Simulation summary

molybdenum ditelluride (P6_3mc, No. 186), sheet, 2 layers by HISS -> calculated minimum direct band gap 1.517 eV; vs experiment: bulk MoTe2 (P63/mmc): smallest direct gap = 1.03 eV (room-temperature photoluminescence)
film of tetragonal GeO2(110) on AgCoO2(10-10) by r2SCAN+rVV10 -> interfacial work of separation 0.48 J/m2, shortest interatomic distance across the interface 2.54 angstrom, interface dipole Δ 0.47 eV